r2SCAN predicts that Mo3Mn3B8 (Pmm2) has an E_hull of 26 meV per atom, a cohesive energy per atom of 5.88 eV/atom, a Fermi-level density of states of 0.34 per eV per atom, a Sommerfeld constant without mass enhancement of 11.2 mJ/(mol K²) and a density of 7.21 g/cm³.
r2SCAN gives the silver bismuth molybdenum oxide AgBiMo2O8 (I-4) a constant-volume heat capacity (Cv, 50 K) of 67 J/(mol K), a constant-volume heat capacity (Cv, 100 K) of 128 J/(mol K), a constant-volume heat capacity (Cv, 200 K) of 197 J/(mol K), a constant-volume heat capacity (Cv, 298 K) of 233 J/(mol K), a constant-volume heat capacity (Cv, 600 K) of 276 J/(mol K) and a constant-volume heat capacity (Cv, 1000 K) of 290 J/(mol K).
r2SCAN predicts that Sc6Pd5Pt intermetallic (Immm) has an E_hull of 0.0 meV per atom, a cohesive energy per atom of 5.18 eV/atom, a Fermi-level density of states of 0.58 per eV per atom, a Sommerfeld constant without mass enhancement of 16.3 mJ/(mol K²), a density of 7.74 g/cm³ and a ΔE_f with SOC of -0.980 eV/atom.
r2SCAN+rVV10 gives Sc4Te4Se (C2/m) an E_hull of 33 meV per atom, a cohesive energy per atom of 4.81 eV/atom, a Fermi-level density of states of 0.44 per eV per atom, a Sommerfeld constant without mass enhancement of 9.36 mJ/(mol K²), a density of 5.46 g/cm³ and a ΔE_f with SOC of -1.513 eV/atom.
r2SCAN predicts that the zinc gold fluoride ZnAuF5 (P-1) has a constant-volume heat capacity (Cv, 50 K) of 40.6 J/(mol K), a constant-volume heat capacity (Cv, 100 K) of 83.3 J/(mol K), a constant-volume heat capacity (Cv, 200 K) of 127.4 J/(mol K), a constant-volume heat capacity (Cv, 298 K) of 147.7 J/(mol K), a constant-volume heat capacity (Cv, 600 K) of 166.6 J/(mol K) and a constant-volume heat capacity (Cv, 1000 K) of 171.5 J/(mol K).
r2SCAN predicts that YCrPt6 intermetallic (P4/mmm) has an E_hull of 39 meV per atom, a cohesive energy per atom of 5.87 eV/atom, a Fermi-level density of states of 1.23 per eV per atom, a Sommerfeld constant without mass enhancement of 23.20 mJ/(mol K²), a density of 16.95 g/cm³ and a ΔE_f with SOC of -0.628 eV/atom.
PBEsol+DMFT predicts that V4PbC2As (P-6m2) has a Sommerfeld coefficient γ of 19.216 mJ/(mol K²).
r2SCAN+rVV10 predicts that a-Si0.5La0.33B0.17O1.75 (remark: a learned potential made the glass) has a vibrational contribution to the entropy at 300 K of 2.13 k_B per atom and a ZPE of 91.7 meV per atom.
r2SCAN predicts that the barium platinum zinc germanide Ba2Pt4Zn3Ge (P-4m2) has an E_hull of 94 meV per atom, a cohesive energy per atom of 4.23 eV/atom, a Fermi-level density of states of 0.55 per eV per atom, a Sommerfeld constant without mass enhancement of 12.9 mJ/(mol K²), a density of 10.59 g/cm³ and a ΔE_f with SOC of -0.686 eV/atom.
r2SCAN predicts that AgCu2RuF8 (P-1) has a constant-volume heat capacity (Cv, 50 K) of 68 J/(mol K), a constant-volume heat capacity (Cv, 100 K) of 142 J/(mol K), a constant-volume heat capacity (Cv, 200 K) of 224 J/(mol K), a constant-volume heat capacity (Cv, 298 K) of 259 J/(mol K), a constant-volume heat capacity (Cv, 600 K) of 288 J/(mol K) and a constant-volume heat capacity (Cv, 1000 K) of 295 J/(mol K).
r2SCAN gives Sr2CaGa intermetallic (I-4) an E_hull of 51 meV per atom, a cohesive energy per atom of 2.36 eV/atom, a Fermi-level density of states of 0.51 per eV per atom, a Sommerfeld constant without mass enhancement of 4.80 mJ/(mol K²) and a density of 3.09 g/cm³.
r2SCAN gives LaIrB (Cmce) an E_hull of 25 meV per atom, a cohesive energy per atom of 6.50 eV/atom, a Fermi-level density of states of 0.45 per eV per atom, a Sommerfeld constant without mass enhancement of 3.18 mJ/(mol K²), a density of 9.92 g/cm³ and a ΔE_f with SOC of -0.755 eV/atom.
r2SCAN+rVV10 gives BaSrIrCu intermetallic (R3m) an E_hull of 27 meV per atom, a cohesive energy per atom of 4.13 eV/atom, a Fermi-level density of states of 0.39 per eV per atom, a Sommerfeld constant without mass enhancement of 3.64 mJ/(mol K²), a density of 6.18 g/cm³ and a ΔE_f with SOC of -0.139 eV/atom.
r2SCAN predicts that L12 VIr3 has an E_hull of 19 meV per atom, a cohesive energy per atom of 7.05 eV/atom, a Fermi-level density of states of 0.44 per eV per atom, a Sommerfeld constant without mass enhancement of 4.20 mJ/(mol K²), a density of 18.85 g/cm³ and a ΔE_f with SOC of -0.533 eV/atom.
r2SCAN predicts that the barium bismuth zinc oxide Ba2BiZnO5 (Cmc2_1) has an E_hull of 101 meV per atom, a cohesive energy per atom of 4.46 eV/atom, a Fermi-level density of states of 0.16 per eV per atom, a Sommerfeld constant without mass enhancement of 3.33 mJ/(mol K²), a density of 6.98 g/cm³ and a ΔE_f with SOC of -1.961 eV/atom.
PBEsol+DMFT gives Pd3InSn2 intermetallic (P4mm) a Sommerfeld coefficient γ of 3.636 mJ/(mol K²).
PBEsol+DMFT gives the zirconium nickel antimonide ZrNiSb (P6_3mc) (at the lattice parameters of TiNiSb) a Sommerfeld coefficient γ of 3.564 mJ/(mol K²).
r2SCAN gives CaAg4In2Ga (R-3m) an E_hull of 136 meV per atom, a cohesive energy per atom of 2.77 eV/atom, a Fermi-level density of states of 0.36 per eV per atom, a Sommerfeld constant without mass enhancement of 6.72 mJ/(mol K²) and a density of 7.64 g/cm³.
r2SCAN gives Ni2CuZn3 intermetallic (P4/mmm) an E_hull of 3 meV per atom, a cohesive energy per atom of 3.14 eV/atom, a Fermi-level density of states of 0.34 per eV per atom, a Sommerfeld constant without mass enhancement of 4.86 mJ/(mol K²) and a density of 8.79 g/cm³.
PET-OMAD-S (machine-learned potential) gives Sc4Ni3PtSb4 (P-43m) an average linear CTE at 300 K of 9.739 ppm/K, a Grüneisen γ(300 K) of 1.552, a molar heat capacity at constant pressure and 300 K of 284.6 J/(mol K) and a third-law entropy at 298.15 K of 382.3 J/(mol K).
PBEsol+DMFT predicts that CoV intermetallic (Pm-3m) (+1% axial strain along [110] at fixed cross-section) has a Sommerfeld coefficient γ of 26.02 mJ/(mol K²).
PBEsol+DMFT gives Mo6AlPt intermetallic (Pm-3) (superlattice, 1/1 stacking) a Sommerfeld coefficient γ of 10.480 mJ/(mol K²).
r2SCAN gives Co3Sn7 intermetallic (Im-3m) an E_hull of 123 meV per atom, a cohesive energy per atom of 3.58 eV/atom, a Fermi-level density of states of 0.32 per eV per atom, a Sommerfeld constant without mass enhancement of 7.5 mJ/(mol K²), a density of 8.69 g/cm³ and a ΔE_f with SOC of 0.126 eV/atom.
As measured, CaMoO4 (I41/a) has a standard entropy of 122.2 J/(mol K) (298.15 K, low-temperature calorimetry). r2SCAN, harmonic predicts that powellite (calcium molybdate) (CaMoO4) has an ω_upper/ω_lower of the lowest phonon gap (r2SCAN, 1 if none) of 1.74, a r2SCAN zero-point vibrational energy of 70.0 meV per atom and a r²SCAN-calculated S_vib at 298 K of 120.6 J/(mol K).
r2SCAN gives Sc8IrGa2 intermetallic (C2/m) an E_hull of 64 meV per atom, a cohesive energy per atom of 4.59 eV/atom, a Fermi-level density of states of 0.44 per eV per atom, a Sommerfeld constant without mass enhancement of 11.6 mJ/(mol K²), a density of 4.95 g/cm³ and a ΔE_f with SOC of -0.498 eV/atom.
r2SCAN gives TaMo2 intermetallic (Cmcm) an E_hull of 7 meV per atom, a cohesive energy per atom of 6.58 eV/atom, a Fermi-level density of states of 0.41 per eV per atom, a Sommerfeld constant without mass enhancement of 2.88 mJ/(mol K²), a density of 12.64 g/cm³ and a ΔE_f with SOC of -0.180 eV/atom.
PBEsol+DMFT gives a 2D sheet of V2CS2 (P-3m1) (2 ML) a Sommerfeld coefficient γ of 4.245 mJ/(mol K²).
r2SCAN, harmonic, at constant volume predicts that TbRhSn intermetallic (P-62m) has a C_v (r2SCAN, harmonic, T = 298 K) of 72.9 J/(mol K).
PBEsol+DMFT predicts that CoAl (P4/mmm) has a Sommerfeld coefficient γ of 2.126 mJ/(mol K²).
r2SCAN predicts that YFe3Co2 intermetallic (P6/mmm) has an E_hull of 70 meV per atom, a cohesive energy per atom of 4.68 eV/atom, a Fermi-level density of states of 0.57 per eV per atom, a Sommerfeld constant without mass enhancement of 8.04 mJ/(mol K²) and a density of 7.14 g/cm³.
r2SCAN gives FeB-type LaCu a constant-volume heat capacity (Cv, 50 K) of 27.4 J/(mol K), a constant-volume heat capacity (Cv, 100 K) of 42.0 J/(mol K), a constant-volume heat capacity (Cv, 200 K) of 47.6 J/(mol K), a constant-volume heat capacity (Cv, 298 K) of 48.8 J/(mol K), a constant-volume heat capacity (Cv, 600 K) of 49.6 J/(mol K) and a constant-volume heat capacity (Cv, 1000 K) of 49.8 J/(mol K).
r2SCAN, harmonic, at constant volume predicts that the calcium copper oxide CaCuO3 (Pnma) has a C_v (r2SCAN, harmonic, T = 298 K) of 102.5 J/(mol K).